Computed values

Crystal	Space group	Method	Volume [Å³/atom]	lab value
triclinic Gd₂Si₂O₇	No. 2	r²SCAN	12.3	volume 12.29 Å³/atom (diffraction)
NaSr2AcSe4	P2/m	HSE	30.7	-
cubic TiNbZn₄	No. 216	HSE	15.0	-
monoclinic ordered TlBr₀.₈I₀.₂	No. 12	PET-OMAD-S (machine-learned potential)	36.2	-